First-principles data

Cs2CdPdCl6 (cesium cadmium palladium chloride) (space group I4/mmm) was studied in r2SCAN+rVV10 shifted to the HSE06 gap, where its refractive index at 589 nm (across c) equals 2.29 and its refractive index at 589 nm (along c) equals 2.60.
CaTaNb2O8 (space group Cm) was studied in mBEEF (remark: doubtful: it includes the strain energy of another functional's geometry), where its formation energy equals -3.00 eV/atom.
Within evGW0@r2SCAN, orthorhombic perovskite TiCdO3 (space group Pnma) (-0.8% uniaxial strain along [001]) is found to have a theoretical band gap of 3.84 eV. Measurements on unstrained TiCdO3 (Pnma) find a band gap of 2.8 eV (powder, diffuse reflectance).
KTlPbSe2 (potassium thallium lead selenide) (space group C2/m) was studied in r2SCAN shifted to the HSE06 gap + SOC, where its refractive index at 589 nm (at 25° from a) equals 3.11, its refractive index at 589 nm (along b) equals 3.70 and its refractive index at 589 nm (at 54° from c) equals 3.44.
Within r2SCAN, NbRuRhIr intermetallic (space group Pmmm) is found to have a bulk modulus of 301 GPa.
Within r2SCAN, CsCO (space group I4/mmm) is found to have a theoretical least direct gap slope with log volume of -5.96 eV and a hydrostatic bulk modulus of 29.5 GPa.
Within r2SCAN+rVV10, amorphous (ZrO2)0.9(TiO2)0.1 (remark: a learned potential made the glass) is found to have a mean Born charge (O) of -2.60 e, a mean Born charge (Ti) of 4.80 e and a mean Born charge (Zr) of 5.24 e.
Within PBEsol, Fe2Ti5GeC5 (space group P4/mmm) is found to have a largest atomic moment of 1.49 μB, a magnetisation of 0.00 T, a size of the spin polarisation at Fermi level of 0.00 % and a lead of parallel spins over the best other order of -45 meV per magnetic atom.
Within HSE06, a Se antisite on the As site (Se_As) in AlCdAsSe (space group R3m) is found to have a transition level above valence band (+1/0) of 1.99 eV and a transition level below conduction band (+1/0) of 0.02 eV.
Within r2SCAN, the (010) surface of SmBO3 (space group P-1) (ending in O over O and Sm) is found to have an outer atoms move out from slab middle (O) of 0.04 Å.
K2TcI4Br2 (space group C2/m) was studied in HSE06, where its theoretical least direct gap equals 1.89 eV.
I-42d CdGeAs2(110) on I-42d CdSiAs2(110) was studied in HSE06 (remark: not checked against measurements), where its valence offset (film less substrate) equals 0.25 eV and its conduction offset (film less substrate) equals -0.76 eV.
Within r2SCAN, Ta3Ir4Zn (space group P4/mmm) is found to have a unscreened plasma energy of free electrons of 6.68 eV, a least unscreened plasma energy over polarisations of 5.96 eV, a sunlight absorbed by an opaque piece of 40 %, a daylight through a 10 nm film of 20 %, a width of hyperbolic range of 0.00 eV and a mean interband ε2 from 800 to 2500 nm of 15.
Ruddlesden-Popper ZrBa2O4 (+3% uniaxial strain along [001]) was studied in HSE06, where its mean transverse strain equals -0.669 %.
Within r2SCAN, Ho3Rh3Ga8 (space group Immm) is found to have a permittivity at 633 nm (ε1) of 2.5 and a permittivity at 633 nm (ε2) of 22.
Li2GaAlTe4 (space group I-4) was studied in r2SCAN+rVV10, where its electron density of states mass equals 0.52 m_e, its effective density of conduction states at 300 K equals 9.5e+18 per cm³, its distance to the next conduction band equals 0.78 eV, its hole mass equals 0.65 m_e, its hole density of states mass equals 0.64 m_e and its effective density of valence states at 300 K equals 1.3e+19 per cm³.
Ca7SeBr12 (space group R-3) was studied in r2SCAN+rVV10, where its energy above hull equals 20 meV/atom, its cohesive energy equals 4.08 eV/atom and its density equals 3.37 g/cm³.
Within PBEsol, LaAuZnP2 (lanthanum gold zinc phosphide) (space group P3m1) (on the lattice of LaAuZnAs2) is found to have a density of states within about 0.2 eV of the Fermi level of 0.058 states/eV per atom.
Electron transport in AlPS4 (space group I222) was studied in HSE06 + SOC, where its highest power factor over relaxation time (300 K) equals 5.2 ×10¹⁰ W/(m K² s), its highest power factor over relaxation time (600 K) equals 14 ×10¹⁰ W/(m K² s) and its highest power factor over relaxation time (900 K) equals 24 ×10¹⁰ W/(m K² s).
Au13Ag3 intermetallic (space group Amm2) was studied in HSE06, where its density of states within about 0.4 eV of the Fermi level equals 0.235 states/eV per atom.
Fm-3m Al(100) on P-4m2 Si3Ge(110) [diamond structure (100)], fit 3 was studied in r2SCAN+rVV10 with HSE06 band edges (remark: this method failed a lab check: a barrier's change between two metals on one substrate), where its electron barrier equals 0.552 eV and its hole barrier equals 0.273 eV.
Ti2TaS6 (titanium tantalum sulfide) (space group P-31m) was studied in r2SCAN+rVV10, where its width of hyperbolic range equals 0.30 eV and its mean interband ε2 from 800 to 2500 nm equals 5.4.
La4Pd12Ga intermetallic (space group Im-3m) was studied in r2SCAN, where its colour CIELAB (L*) equals 74, its colour CIELAB (a*) equals -1, its colour CIELAB (b*) equals -2 and its colour CIELAB (C*) equals 2.
Within r2SCAN with hybrid band edges, amorphous Nb0.7Mg0.3O2.05 on GaN (remark: a learned potential made the glass) is found to have a hole barrier of 1.35 eV.
A15 Mo3Pt (space group Pm-3n) (at 20 GPa) was studied in r2SCAN, where its volume equals 14.6 Å³/atom. Experiment gives Mo3Pt (Pm-3n) at ambient pressure a volume of 15.50 Å³/atom (diffraction).
ordered Hf0.5Zr0.5N (space group P4/mmm) was studied in PBEsol (remark: without LO-TO splitting), where its highest zone-center phonon frequency equals 519 cm-1.
ordered Sr0.5Ca0.5NiO2 (space group I4/mmm) was studied in r2SCAN, where its formation energy equals -2.03 eV/atom.
Within r2SCAN, Mo4IrRhAl6 (space group P-3m1) is found to have a density of 8.037 g/cm³, a mean distance to the nearest neighbour of 2.528 Å, a lattice constant a of 5.092 Å, a lattice constant c of 7.738 Å and a mean distance from the Mo site to its 16 nearest neighbours of 2.948 Å.
Within r2SCAN, AlSiP (space group P3m1) is found to have a rms displacement at 298 K (Al, c) of 0.082 Å, a rms displacement at 298 K (Al, perpendicular to c) of 0.085 Å, a rms displacement at 298 K (Si, c) of 0.079 Å, a rms displacement at 298 K (Si, perpendicular to c) of 0.078 Å, a rms displacement at 298 K (P, c) of 0.079 Å and a rms displacement at 298 K (P, perpendicular to c) of 0.080 Å.
Within r2SCAN, LiAl2PN4 (space group I-42m) is found to have an elastic constant (C11) of 307 GPa, an elastic constant (C12) of 94.6 GPa, an elastic constant (C13) of 161 GPa, an elastic constant (C33) of 249 GPa, an elastic constant (C44) of 186 GPa and an elastic constant (C66) of 138 GPa.
Within r2SCAN+rVV10, Mn3Al2SiO12H2 (space group P2/m) is found to have a largest atomic moment of 2.37 μB, a magnetisation of 0.00 T and a lead of parallel spins over the best other order of -41.5 meV per magnetic atom.
ordered Na0.5Li0.5InO2 (space group I-4) was studied in PBEsol, where its bulk modulus equals 67 GPa.